trigonal Fe$_8$GaNbTa$_2$ (P3m1) by DFT (r2SCAN) -> electric field gradient (EFG) V$_{zz}$ at niobium nuclei -0.49 ×10²¹ V/m², Nb quadrupolar asymmetry parameter η$_Q$ 0.00, unsigned quadrupole coupling constant (QCC) of Nb 3.80 MHz, position of the highest-frequency peak in the niobium NQR spectrum 0.633 MHz, electric field gradient (EFG) V$_{zz}$ at gallium nuclei -0.20 ×10²¹ V/m², Ga quadrupolar asymmetry parameter η$_Q$ 0.00
rhombohedral Al$_6$Ga$_{12}$Mg (R$\bar{3}$m) by DFT (r2SCAN) -> bandwidth of hyperbolic dispersion 0.00 eV, mean ε2 over 800–2500 nm (interband only, no Drude term) 113
AlSiCN (P3m1), +3% biaxial strain in the (11-20) plane by DFT (PBEsol) -> lowest zone-center optical phonon frequency (negative if imaginary) 237.1 cm-1, average lattice thermal conductivity at 300 K 194.5 W/(m K), κ$_L$ perpendicular to c at 300 K 219.5 W/(m K), c-axis phonon thermal conductivity κ$_{ph}$ at T = 300 K 144.6 W/(m K), directionally averaged lattice thermal conductivity at 300 K without isotope scattering 199.4 W/(m K)
tetragonal CsF$_3$Pb (P4mm) by r2SCAN+rVV10 -> volumetric mass density 6.03 g cm⁻³, energy relative to competing phases 16 meV/atom, E$_{coh}$ 4.04 eV/atom [lab value: CsF3Pb (Pm-3m): density 6 g/cm³]
orthorhombic CdSSe$_4$Zn$_4$ (Imm2), F substitutional on S (F$_{\mathrm{S}}$), in the growth that favours it most by r2SCAN with HSE06 band edges -> midgap formation energy 0.61 eV
monoclinic CaO$_4$Rb$_2$Th (P2/m) by DFT (r2SCAN) -> mean Bader atomic volume of rubidium 24.3 Å³, mean Bader atomic volume of calcium 12.5 Å³, mean Bader atomic volume of thorium 18.6 Å³, mean Bader atomic volume of oxygen 17.0 Å³
tetragonal F$_4$LiTl (I4$_1$/a) by DFT (r2SCAN) -> E_above_hull 0.0 meV/atom, E$_{coh}$ 3.62 eV/atom, volumetric mass density 6.76 g cm⁻³, SOC-corrected formation energy -2.405 eV/atom
monoclinic InO$_4$V (C2/m), negative charge carriers (e⁻) by r2SCAN + spin-orbit coupling -> 900 K Seebeck coefficient when doped to 1e+18 carriers per cubic centimeter -761 uV/K, 900 K Seebeck coefficient when doped to 1e+19 carriers per cubic centimeter -563 uV/K, 900 K Seebeck coefficient when doped to 1e+20 carriers per cubic centimeter -364 uV/K, 900 K Seebeck coefficient when doped to 1e+21 carriers per cubic centimeter -164 uV/K
monoclinic NaC$_2$O$_3$N$_2$H$_3$ (P2$_1$/m) by hybrid DFT (HSE06) -> computed E$_g$^dir 3.15 eV, computed electronic band gap E$_g$ with SOC included 3.15 eV
hexagonal CrLiO$_4$Tl (P6$_3$) by DFT (r2SCAN) -> V/N 16.0 Å3/atom
cubic FeGaMn$_6$O$_2$ (Fm$\bar{3}$m) by DFT (r2SCAN) -> computed band gap E$_g$ 0.00 eV
tetragonal GeMn$_2$V (I4/mmm) by DFT (r2SCAN) -> B$_0$ 86 GPa
rhombohedral CdSSeZn (R3m), -3% uniaxial strain along [0001] by PBE0 -> computed E$_g$ (direct) 2.445 eV [lab value: Cd0.5Zn0.5S0.5Se0.5 (wurtzite, P63mc): band gap 2.43 eV (film, 300 K, optical transmission)]
rhombohedral CrI$_6$Na$_2$Sn (R3) by DFT (PBEsol) -> V/N 35.5 Å3/atom
Ge3SnTe4 (I-42m) by DFT-LDA -> lowest zone-center optical phonon frequency (negative if imaginary) -77.19 cm-1
hexagonal FeGa$_2$La$_6$ (P$\bar{6}$2m) by DFT (r2SCAN) -> number of 4s electrons per gallium atom in filled states 1.2, Ga 4s-band center vs. E$_F$ (occupied states) -5.62 eV, number of 4p electrons per gallium atom in filled states 2.2, Ga 4p-band center vs. E$_F$ (occupied states) -1.04 eV
tetragonal Ir$_4$La$_2$MgP$_3$ (P$\bar{4}$m2) by DFT (r2SCAN) -> CIELAB lightness L* 73, a* -1, colour coordinate b* -1, chroma (C*$_{ab}$) 1
AgCuSn (Pmc21) by DFT (r2SCAN) -> volumetric mass density 8.645 g cm⁻³, nearest-neighbor distance averaged over all atoms 2.633 Å, unit cell dimension a 3.188 Å, unit cell dimension b 4.790 Å, cell parameter along the c axis 7.300 Å, mean Cu-site bond distance (CN = 7) 2.680 Å
monoclinic AlGa$_2$InO$_6$ (C2/c), negative charge carriers (e⁻) by r2SCAN + spin-orbit coupling -> 300 K Seebeck coefficient when doped to 1e+18 carriers per cubic centimeter -334 uV/K, 300 K Seebeck coefficient when doped to 1e+19 carriers per cubic centimeter -152 uV/K, 300 K Seebeck coefficient when doped to 1e+20 carriers per cubic centimeter -42 uV/K
monoclinic Si$_4$TaV (P2) by DFT (r2SCAN) -> stiffness coefficient c$_{44}$ 143 GPa, stiffness coefficient c$_{55}$ 161 GPa, stiffness coefficient c$_{66}$ 147 GPa, stiffness coefficient c$_{15}$ -3.7 GPa, stiffness coefficient c$_{25}$ 2.2 GPa, stiffness coefficient c$_{35}$ -1.3 GPa
orthorhombic AgAu$_6$Cu$_5$ (Immm) by DFT (r2SCAN) -> B$_0$ 151 GPa
hexagonal MnSe$_2$Zr$_6$ (P$\bar{6}$2m), (11$\bar{2}$0) slab, 2 Zr termination above MnSe$_2$ and, on the other side, Zr termination above 2 Zr by DFT (r2SCAN) -> avg. surface energy γ$_s$ 1.32 J/m^2, mean surface stress (f$_{xx}$ + f$_{yy}$)/2 (tension positive) 1.6 N/m
orthorhombic Pt$_4$Y$_{11}$Zn$_9$ (Cmmm) by DFT (r2SCAN) -> density of states at the Fermi energy 0.67 per eV per atom
monoclinic InTiZr$_2$ (C2/m) by r2SCAN + spin-orbit coupling -> Zr orbital moment for magnetization along the b axis -0.002 μB